Calculated properties

crystal, space group, system, method, result, lab value
copper tungsten telluride (Cu2WTe4), "I-42m, #121", -, r2SCAN+rVV10 shifted to the HSE06 gap, "calculated blueshift of the absorption onset from the bandgap 0.23 eV; direct-transition absorption onset at α = 10 × 10⁴ cm⁻¹ 1.85 eV; linear absorption coefficient (direct transitions, 589 nm) 30 per μm; theoretical maximum power conversion efficiency of a 0.5 μm thick solar cell from direct absorption 25.4 %", -
gold gallium aluminum antimonide (AuGa2AlSb4), "C2/m, #12", -, DFT (LDA), density of states N(E) averaged over approximately EF ± 0.2 eV 0.499 states/eV per atom, -
calcium aluminum nitride (Ca6AlN5), "P63/mcm, #193", -, DFT-r2SCAN, formation energy from the elements -1.09 eV/atom, -
intermetallic MgPtCuSn, "F-43m, #216", -, DFT-r2SCAN, density of states N(E) averaged over approximately EF ± 0.2 eV 0.240 states/eV per atom; Fermi velocity averaged over the Fermi surface 11.48 10⁵ m/s, -
bismuth magnesium ruthenium oxide (BiMgRuO6), "P-31c, #163", -, DFT-r2SCAN, net magnetic moment μ 0.00 μ_B/atom, -
"junction between MgZnO (31.25% Mg) and ZnO, strained to ZnO (0001)", -, -, HSE06 + SOC, band offset CBM(ZnO) − CBM(Mg0.3125Zn0.6875O) -0.435 eV; calculated band gap of Mg0.3125Zn0.6875O 3.15 eV; calculated band gap of ZnO 2.47 eV, -
chromium ditelluride, "C2/m, #12", spins up-up-down, WC, net magnetic moment μ 0.28 μ_B/atom, CrTe2 (P-3m1): saturation moment per atom 0.5667 μB
NbNi6Ga, P-6m2, -, DFT-r2SCAN, CIE L* 82; a* (CIELAB colour) 1; b* value 1; CIELAB chroma C* 1, -
intermetallic GdNiZn(10-10) surface, "P-62m, #189", "top layer Zn, then GdNiZn and, on the other side, top layer Ni, then Gd", DFT-r2SCAN, "average surface energy 1.35 J m-2; average of the principal surface stresses (mean of both faces, tension positive) 0.4 N/m", -
zirconium platinum arsenide (Zr6PtAs2), "P-62m, #189", -, DFT-r2SCAN, ratio of absorption cross-section to particle volume for a small sphere suspended in water at wavelengths of 400 to 700 nm 15 μm²/μm³; ratio of absorption cross-section to particle volume for a small sphere suspended in water at wavelengths of 700 to 1350 nm 4.0 μm²/μm³, -
TiReSSe3, "P3m1, #156", -, r2SCAN+rVV10, density of states N(E) averaged over approximately EF ± 0.2 eV 0.549 states/eV per atom; spin polarization around the Fermi energy 64.20 %; highest spin moment of any atom 0.691 Bohr magnetons, -
strontium mercury technetium oxide (SrHgTc2O8), "P-3m1, #164", -, r2SCAN+rVV10, m* of holes parallel to the (001) plane 2.8 m0; mh* along c 4.7 m0, -
zinc scandium nitride (ZnSc4N3), "P63/mmc, #194", -, DFT-r2SCAN, saturation magnetic polarisation Js 0.031 T; spin polarisation at the Fermi level -42 %, -
Hf2TiO6, P42/mnm, -, DFT-r2SCAN, valence band edge slope dE_v/dT at 300 K with fixed lattice parameters 0.21 meV/K; shift of the valence band top due to zero-point vibrations in a fixed cell 244 meV; fixed-lattice ΔE_VBM(300 K) 275 meV, -
C4H12Cl2CoN20, "P4nc, #104", -, r2SCAN+rVV10, distance to the convex hull 201 meV/atom; cohesive energy 4.26 eV/atom; crystal density 2.09 g cm⁻³, -
intermetallic Ti2WNi, "P4/mmm, #123", -, DFT-r2SCAN, G-modulus 57.4 GPa; elastic modulus (E) 156 GPa; transverse contraction ratio 0.36; crystal density 9.56 g cm⁻³; K 181 GPa; universal anisotropy index A^U 0.41, -